Within HSE06 hybrid DFT, the N_P-V_P complex in cubic GaP (remark: N_P–v_P(-3) can rearrange into a lower defect; N_P–v_P can rearrange into a lower defect; v_P(-3) can rearrange into a lower defect; v_P can rearrange into a lower defect; a lower state of v_P(-3) may be missing) is found to have an Eb (N_P^0 + V_P^3- -> (N_P–V_P)^3-, energy cost of separating the pair) of 0.39 eV.
Nd2O2(CO3) (Cmcm) was studied in HSE06 hybrid DFT (remark: 4f levels left out), where its calculated Eg equals 5.5 eV.
La7BiP3S3 (R3) was studied in r2SCAN meta-GGA, where its V/N equals 28 Å³/atom.
Ba2AgP (#166) (at 300 kelvin) was studied in r2SCAN+rVV10, where its cubic force at classical thermal amplitudes (% of harmonic) equals 24, its four-phonon percentage of the total scattering rate of heat-carrying phonons equals 11 and its Wigner coherence term as a percentage of total κL equals 8.
NbIr3 in contact with ZnS(110) was studied in r2SCAN meta-GGA, where its interface energy per unit area equals 1.90 J m⁻².
Within r2SCAN with hybrid band edges, the B0.8Y0.2O1.5–4H-SiC interface (remark: a learned potential made the glass) is found to have a VBO (4H-SiC relative to B0.8Y0.2O1.5) of 2.598 eV.
CsNdP4O12 (#14) was studied in r2SCAN meta-GGA, where its Vzz(Cs) equals -7.08 ×10²¹ V/m², its (Vxx − Vyy)/Vzz at the Cs site equals 0.19, its abs(CQ) for Cs equals 0.587 MHz and its max. NQR freq. (Cs) equals 0.125 MHz.
Within r2SCAN with HSE06 band edges, a V_Cs center in CsNO2 (#152) (remark: further charges may be stable) is found to have a number of unpaired electrons in the 0 charge state of 1 and a number of unpaired electrons in the -1 charge state of 0.00.
Within r2SCAN+U, Ba2FeAs2O6 (#12) is found to have a valence band effective density of states Nv at 300 K of 1.1e+21 cm^-3, a valence-band separation Ev1 − Ev2 within the VBM spin channel of 1.05 eV and an energy offset to the valence-band maximum of the other spin channel of 0.59 eV.
baddeleyite (ZrO2) (at 600 kelvin) was studied in r2SCAN meta-GGA, where its median free path ℓ of the phonons that carry heat equals 9.5 nm, its median vg of heat-carrying phonons equals 3.6 km s⁻¹ and its median relaxation time of heat-carrying phonons equals 2.6 ps.
Within r2SCAN+U and HSE06, Ni(VO)2(PO4)2·4H2O (#87) is found to have a low-frequency dielectric constant of 6.
Within rVV10, a sheet of MoTlOI4 (C2) (1 layer) (remark: not the ground state) is found to have a cleavage energy Ecl of 0.3 J m⁻².
Within r2SCAN meta-GGA, LaTiPt2Zn (#119) is found to have a saturation magnetisation μ_0M_s of 0.061 T and a degree of spin polarisation at the Fermi energy of 21 %.
In3Ga3P5Bi (Cm) was studied in DFT (PBEsol), where its V/N equals 24 Å³/atom.
Within r2SCAN+U, TiTaV2O6 (#1) is found to have a pressure derivative of the band gap of -11.1 meV/GPa, a calculated V(dE_g/dV) of 2.03 eV, a calculated dE_g^dir/d ln V of 1.12 eV, a volume dependence of the magnetic moment, ∂ln m/∂ln V of 0.46 and a K of 183 GPa.
the In0.1875Al0.75Ga0.0625N–In0.0625Al0.625Ga0.3125N heterointerface, coherently strained to (0001)-oriented GaN was studied in HSE06 + SOC, where its CBO (In0.0625Al0.625Ga0.3125N relative to In0.1875Al0.75Ga0.0625N) equals 0.227 eV, its calculated bandgap of In0.1875Al0.75Ga0.0625N equals 3.937 eV and its calculated bandgap of In0.0625Al0.625Ga0.3125N equals 4.174 eV.
Within r2SCAN+rVV10, TlIn2Br2Cl (#139) is found to have a Br 4p orbital occupancy per atom of 5.3, a DOS-weighted average of E − E_VBM over occupied Br 4p states of -3.32 eV, a Cl 3p orbital occupancy per atom of 5.4 and a DOS-weighted average of E − E_VBM over occupied Cl 3p states of -3.49 eV.
Within r2SCAN+SOC, a Ti_Mo^0 center (8-fold site) in TiMo (#59) (32-atom supercell) is found to have a DOS within ~0.4 eV of EF of 1.004 states/eV per atom.
The (11-20) surface of Sr3ScCrO6 (R-3c) (ending in 2 Sr over 2 O, from the bulk band edges) was studied in r2SCAN+U, where its CBM depth below vacuum equals -0.3 eV.
In the lab, Mg3NSb (Pm-3m) shows a smallest direct gap of 1.3 eV (film, 295 K, optical absorption onset). Within AM05, Mg3NSb (#221) (in the unit cell of Mg3NBi) is found to have a calculated Eg of 0.7 eV.
La2FeRuGe2 (#11) ((2+2) SL) was studied in AM05 (remark: doubtful: it includes the strain energy of another functional's geometry), where its formation enthalpy equals -0.6 eV/atom.
Ba2GaSbO (#11) was studied in r2SCAN and r2SCAN+rVV10, where its highest infrared-active longitudinal optical mode frequency equals 517 cm⁻¹.
Within r2SCAN with HSE06 band edges, Al on Ca's site in Ca3Al2As4 (C2/c) (site 4e at 0 0.1 0.25) is found to have an ε(+/0) − Ev of 0.89 eV, an Ec − ε(+/0) of 0.84 eV, an ε(0/-) − Ev of 1.20 eV and an Ec − ε(0/-) of 0.53 eV.
Gd3Y5O12 (#1) was studied in r2SCAN meta-GGA, where its pressure derivative of the band gap equals 14.7 meV/GPa, its calculated V(dE_g/dV) equals -2.15 eV, its calculated dE_g^dir/d ln V equals -2.60 eV, its volume dependence of the magnetic moment, ∂ln m/∂ln V equals 0.02 and its K equals 146 GPa.
Within r2SCAN meta-GGA, Y3In (#194) is found to have a resistivity–mean free path product along the worst axis of 30.2 ×10⁻¹⁶ Ω m² and a degree of spin polarization of the current of 40 %.
Within r2SCAN meta-GGA, Zr4Ni3Pt (#25) is found to have an elastic stiffness C11 of 200 GPa, an elastic stiffness C12 of 139 GPa, an elastic stiffness C13 of 109 GPa, an elastic stiffness C22 of 224 GPa, an elastic stiffness C23 of 128 GPa and an elastic stiffness C33 of 223 GPa.
Within r2SCAN+rVV10, CsK2VSe4 (#121) is found to have a Se 4p orbital occupancy per atom of 4.8 and a DOS-weighted average of E − E_VBM over occupied Se 4p states of -1.35 eV.
Within DD-RSH-CAM, a Zn_C center in 4H-SiC (#186) (Wyck. 2b, frac. coords. 1/3 2/3 0.44) (remark: further charges may be stable) is found to have a zero-phonon line energy E_ZPL for capture of a hole by the defect with charge 0 of 1.88 eV, a structural relaxation energy after a defect of charge 0 captures a hole of 0.31 eV, a mean energy of the phonons coupled to hole capture by a centre of charge 0 of 81 meV, a lower bound to the Huang-Rhys S factor for hole capture at a centre in charge state 0 of 3.9, a ΔEb (classical, nonradiative hole capture, q = 0) of 1.95 eV and a PL peak position for radiative hole capture by the 0 charge state of 1.56 eV.
AgInW2O8 (#15) was studied in r2SCAN meta-GGA, where its ΔE_hull equals 0.0 meV per atom, its cohesive energy equals 5.64 eV/atom, its D_calc equals 7.96 g/cm3 and its formation energy with SOC equals -1.972 eV/atom.
MgCN2 (#62) was studied in r2SCAN+rVV10, where its D_calc equals 2.57 g/cm3, its energy above the lowest-energy combination of other phases equals 27 meV per atom and its cohesive energy equals 5.55 eV/atom.
Rb2KAt3 (#164) was studied in r2SCAN+rVV10, where its ΔE_hull equals 1 meV per atom, its D_calc equals 4.64 g/cm3 and its formation energy with SOC equals -1.392 eV/atom.
Within r2SCAN meta-GGA, AgRhTeO6 (#163) (remark: may be too low, without LO-TO splitting) is found to have an upper limit of the phonon spectrum of 653 cm⁻¹.